Calculated properties

We ran r²SCAN+rVV10 with HSE06 band edges on the 2D heterostructure PtO2/SnSe2 (remark: this method failed a lab check: barrier for holes) and found that its Ev(SnSe2) - Ev(PtO2) is 1.57 eV.
We ran SG4 on ordered Cu3Si0.5Ge0.5 (P2_1/m) (SL with (m, n) = (2, 2)) (remark: doubtful: it includes the strain energy of another functional's geometry) and found that its ΔEf is -0.11 eV/atom.
When the Ti-Ni compound Ti7Ni (Im-3m) is calculated with DFT (r2SCAN), the bulk elastic modulus is 121 GPa.
We ran DFT (r2SCAN) on the terbium zirconium sulfide Tb2ZrS5 (Pnma) (remark: 4f levels left out) and found that its energy above the convex hull is 0.0 meV atom⁻¹ and its mass per unit volume is 5.77 g/cm³.
We ran r²SCAN+rVV10 with HSE06 band edges on PtSeTe on PtSTe and found that its Ec(PtSeTe) - Ec(PtSTe) is 0.0505 eV.
When clinopyroxene-type LiVO3 is calculated with GW (G₀W₀@r²SCAN), the computed minimum direct band gap is 5.58 eV, the quasiparticle weight at the valence band maximum is 0.73 and the Z_CBM is 0.74. Experimentally, LiVO3 (C2/c) has a band gap of 3.1 eV (powder, 295 K, diffuse reflectance).
When Be2(BO3)Cl (R-3c) is calculated with DFT (r2SCAN), the Vzz(Be) is 0.43 ×10²¹ V/m², the asymmetry parameter of the electric field gradient at Be is 0.00, the abs(CQ) for Be is 0.551 MHz, the highest nuclear quadrupole resonance frequency of beryllium is 0.275 MHz, the Vzz(B) is 2.59 ×10²¹ V/m² and the asymmetry parameter of the electric field gradient at B is 0.00.
When Y3Fe8Al (R3m) is calculated with DFT (r2SCAN), the shear modulus μ is 48.4 GPa, the modulus of elasticity in tension is 124 GPa, the Poisson's ratio (μ) is 0.29, the mass per unit volume is 6.46 g/cm³, the bulk modulus under hydrostatic loading is 96.4 GPa and the A^U is 0.30.
We ran MACE-MPA-0 (machine-learned potential) on IrRhZnGa (F-43m) (+3% biaxial strain in the (110) plane, other dimensions held) and found that its lowest zone-center optical phonon frequency (negative if imaginary) is 125.8 1/cm.
We ran hybrid DFT (HSE06) on the copper beryllium gallium selenide CuBeGaSe3 (Cm) and found that its computed band gap is 1.85 eV.
When SiGe(110) [F-43m] on an Ar(111) [Fm-3m] substrate, coincidence cell 2 is calculated with r²SCAN+rVV10, the work per unit area to separate the interface into two free surfaces is 0.0700 J/m^2, the minimum atom–atom distance between film and substrate is 3.67 Å and the interfacial dipole shift is 0.513 eV.
We ran r²SCAN+rVV10 on non-crystalline Hf0.59Si0.23Y0.18O1.3N0.41 (remark: a learned potential made the glass; this method failed its lab check; its conductivities tend to be low) and found that its Allen–Feldman κ at 100 K is 0.373 W m⁻¹ K⁻¹, its Allen–Feldman κ at 150 K is 0.507 W m⁻¹ K⁻¹, its Allen–Feldman κ at 200 K is 0.607 W m⁻¹ K⁻¹, its Allen–Feldman κ at 250 K is 0.681 W m⁻¹ K⁻¹, its Allen–Feldman κ at 400 K is 0.804 W m⁻¹ K⁻¹ and its Allen–Feldman κ at 500 K is 0.844 W m⁻¹ K⁻¹.